Simulation summary

We ran r2SCAN+rVV10 on Lu(ClO$_{4}$)$_{3}$·3H$_{2}$O [P-1] and found that its E_above_hull is 58 meV per atom, its atomisation energy per atom is 3.42 eV atom⁻¹ and its ρ$_{calc}$ is 3.19 g/cm^3. We ran r2SCAN+rVV10 on ZnRhBa$_{2}$ [R3m] and found that its formation energy from the elements is -0.32 eV atom⁻¹. We ran GGA-PBEsol on IrCa$_{4}$O$_{6}$ [R-3c] and found that its maximum site-projected spin moment is 0.569 Bohr magnetons. Experiment gives it an ordered moment of 0.42 μB (for Ir, taking the moments' arrangement from a calculation, at 4 K, by neutron diffraction, on a powder). When BiIn2CrO6 [R3] is calculated with r2SCAN+U, the first-order pressure coefficient of the electronic gap is 8.7 meV/GPa, the computed ∂E$_{g}$/∂(ln V) is -1.42 eV, the logarithmic volume derivative of the magnetic moment is 0.18 and the K is 164 GPa. We ran r2SCAN with spin–orbit coupling on PdPb$_{2}$Cl$_{6}$ [P2$_{1}$/c] (remark: The undoped crystal's own electrons and holes change the coefficient by 10 μV/K or more up to 10¹⁸ per cm³ at 900 K, and the second set's often at heavier doping and lower temperature too. Those values hang on the gap, and on giving electrons and holes the same relaxation time. r2SCAN usually makes a gap too narrow. HSE06 gives these bands a gap of 2.83 eV) and found that its intrinsic Seebeck coefficient at 900 K is 271 uV/K. When ilmenite-type MnNiO$_{3}$ is calculated with HSE, the average volume per atom is 9.4 Å3/atom. When Cu$_{2}$MoZr$_{5}$ [I4/mmm] is calculated with GGA-PBEsol, the average volume per atom is 18.2 Å3/atom. When GaRh$_{5}$Ti$_{2}$ [Pbam] is calculated with r²SCAN, the colour parameter L* is 82, the color coordinate a* is 0.00, the CIE b* is -3 and the C* (CIELAB color) is 3. When CrErTeO$_{6}$ [P-31c] is calculated with r2SCAN+U, the electric field gradient V$_{zz}$ at O is 9.76 ×10²¹ V/m², the O-site field-gradient asymmetry parameter is 0.74, the magnitude of e²qQ/h at the O site is 6.04 MHz and the max. NQR freq. (O) is 1.67 MHz. When Ti2Ni2InSb [I-42d] is calculated with r²SCAN, the E_above_hull is 0.0 meV per atom, the atomisation energy per atom is 4.49 eV atom⁻¹, the ρ$_{calc}$ is 7.26 g/cm^3 and the E$_{form}$ (SOC) is -0.549 eV atom⁻¹. We ran r2SCAN shifted to the HSE06 gap on MgAgKF$_{4}$ [I4mm] and found that its static index of refraction (electronic only) is 1.51, its high-frequency dielectric constant ε$_{∞}$ is 2.27, its refractive index n (λ = 589 nm) is 1.52, its long-wavelength refractive-index anisotropy is 0.010, its double refraction for 589 nm light is 0.011 and its V$_{d}$ is 66. When Ca2YTaN4 [P2/m] is calculated with r²SCAN, the elastic modulus c$_{11}$ is 371 GPa, the elastic modulus c$_{12}$ is 80.6 GPa, the elastic modulus c$_{13}$ is 73.3 GPa, the elastic modulus c$_{22}$ is 360 GPa, the elastic modulus c$_{23}$ is 72.8 GPa and the elastic modulus c$_{33}$ is 332 GPa. When Si$_{2}$HI [P2$_{1}$] is calculated with r2SCAN+rVV10 shifted to the HSE06 gap, the computed absorption onset energy minus bandgap is 0.48 eV, the lowest photon energy with direct absorption coefficient α$_{dir}$ ≥ 10 μm⁻¹ is 3.48 eV, the coefficient of direct absorption for 589 nm light is 0.80 per μm and the ideal solar cell efficiency for a 0.5 μm thick absorber with direct absorption only is 16.3 %. When RhZrMg$_{2}$ [P4mm] is calculated with r²SCAN, the mean atoms-in-molecules (AIM) basin volume for Mg is 11.2 Å^3, the mean atoms-in-molecules (AIM) basin volume for Zr is 24.5 Å^3 and the mean atoms-in-molecules (AIM) basin volume for Rh is 31.2 Å^3. We ran r²SCAN on AuPt$_{3}$Sc$_{4}$ [R-3m] and found that its elastic modulus c$_{11}$ is 204 GPa, its elastic modulus c$_{12}$ is 111 GPa, its elastic modulus c$_{13}$ is 110 GPa, its elastic modulus c$_{33}$ is 199 GPa, its elastic modulus c$_{44}$ is 43.5 GPa and its elastic modulus c$_{14}$ is -3.4 GPa. We ran r²SCAN on Y2Sc2Sn2N [I4/mmm] and found that its partial DOS of Y 4d states at E$_{F}$ per eV and Y atom is 0.89, its partial DOS of Sc 3d states at E$_{F}$ per eV and Sc atom is 0.82, its partial DOS of Sn 5s states at E$_{F}$ per eV and Sn atom is 0.004, its partial DOS of Sn 5p states at E$_{F}$ per eV and Sn atom is 0.073 and its partial DOS of N 2p states at E$_{F}$ per eV and N atom is 0.041.